Computed values

Gd3Pd7P4 (C2/m) / r2SCAN meta-GGA (remark: the magnetic order is undecided) / total magnetic moment per atom: 0.0 μB per atom
β2-ThNa2F6 / r2SCAN, for one domain at 0 K / abs(d33): 0.0 pC/N
perovskite KVF3 (Pm-3m), double counting: following, kelvin: 600 / PBEsol+DMFT at 600 K / relative DMFT spectral weight of the magnetic ions at the poorer gap edge (taken as 0 for no gap or a gap set by a wide band): 82 %
HfGa2O5 (Cmcm) / r2SCAN meta-GGA / theoretical density: 6.91 g cm⁻³ / energy relative to competing phases: 89 meV atom⁻¹ / crystal binding energy relative to isolated atoms: 5.92 eV atom⁻¹
WTiLi2O6 (R3) / r2SCAN meta-GGA / cell volume per atom: 10 A^3/atom
CoLiNaS2 (P3m1) / HSE06 hybrid DFT / theoretical bandgap: 2.8 eV
InCuF6 (P-31c) / r2SCAN meta-GGA / ΔHf: -2.2 eV atom⁻¹
CsRbCl2 (P4/mmm) / HSE06 hybrid DFT / theoretical minimum direct energy gap: 6.63 eV
Ga3Ni (Cmmm) / r2SCAN meta-GGA / cell volume per atom: 16 A^3/atom
HfTa3C4 (I4/mmm), on the lattice of Ta3NbC4 / DFT (PBEsol) / electrical resistivity at 300 K: 15 μΩ-cm
Y2IrIn8 (P4/mmm) / isotropic Eliashberg theory in PBEsol / superconducting critical temperature Tc from the isotropic Eliashberg equations: 0.0 K
Bi4Pd3CsSb (P6mm), no spin / r2SCAN meta-GGA / theoretical density: 8.47 g cm⁻³ / crystal binding energy relative to isolated atoms: 3.06 eV atom⁻¹ / electronic density of states at the Fermi level N(EF): 0.243 per eV per atom
WOs3 (Pnma) / DFT (PBE) / total magnetic moment per atom: 0.0 μB per atom
Al2RhOs (I4/mmm) / r2SCAN meta-GGA / theoretical density: 10.82 g cm⁻³ / crystal binding energy relative to isolated atoms: 6.02 eV atom⁻¹ / electronic density of states at the Fermi level N(EF): 0.30 per eV per atom
Ba3Si4B4O17 (P1) / r2SCAN meta-GGA / theoretical density: 4.08 g cm⁻³ / energy relative to competing phases: 14 meV atom⁻¹ / crystal binding energy relative to isolated atoms: 6.51 eV atom⁻¹
BiCO2I3 (P4mm) / r2SCAN+D4 / cell volume per atom: 35 A^3/atom
Ti4ScCl10 (P1) / r2SCAN+U+rVV10 / total magnetic moment per atom: 0.0 μB per atom
fcc Ba / DFT (PBEsol) / theoretical bandgap: 0.0 eV [experimental value: Ba (phase not stated): band gap = 0 eV (metallic, no gap)]
AlBNAs (R3m) / r2SCAN meta-GGA / hole effective mass (harmonic mean over directions): 0.297 m0
GaTl3F6 (R-3) / DFT (PBE) / ΔHf: -2.2 eV atom⁻¹
In2ThLa5 (P4/mmm) / r2SCAN meta-GGA (remark: the magnetic order is undecided) / largest atomic magnetic moment: 0.10 μ_B / saturation magnetisation μ_0M_s: 0.03 T / magnitude of the spin polarisation of the Fermi-level density of states: 0.0 % / min(E_non-FM) − EFM: 0.0 meV per magnetic atom
Ni3Cu10Zn9Ga4 (R-3m) / r2SCAN meta-GGA / cell volume per atom: 12 A^3/atom
AlIn2NP2 (P3m1), neutral P antisite on the N site, 24-atom cell / DFT (PBEsol) / theoretical highest occupied to lowest unoccupied eigenvalue gap: 0.000 eV
VMnO3 (Pna21) / r2SCAN meta-GGA / cell volume per atom: 11 A^3/atom
SbAsO3 (Pc) / HSE06+D3 (remark: without LO-TO splitting) / maximum zone-center phonon frequency (no LO-TO splitting): 828 1/cm
CaLa4ON4 (R3m) / r2SCAN+rVV10 / ΔHf: -1.9 eV atom⁻¹
α-cristobalite SiO2 (P41212), at 3 GPa / DFT (PBEsol) / compression modulus: 25 GPa [experimental value: SiO2 (P43212) at ambient pressure: bulk modulus = 16.4 GPa (Hill average of Brillouin-scattering elastic constants)]
ordered Mg0.5Cd0.5S (Pna21) / r2SCAN meta-GGA / theoretical bandgap: 2.8 eV
W2Al2Sr3O12 (P-4m2) / r2SCAN meta-GGA / ΔHf: -3.0 eV atom⁻¹
ScLaSe3 (Pnma), (101)-oriented surface / r2SCAN+rVV10 / surface ionization potential: 5.2 eV
EuCsCl3 (Pnma) / DFT (PBE) / total magnetic moment per atom: 1.4 μB per atom
TiSb2 (I4/mcm), +1.5% biaxial strain in the (001) plane / vdW-DF2 / strain energy: 4.586 meV atom⁻¹ / mean biaxial stress (tension positive): 1.625 GPa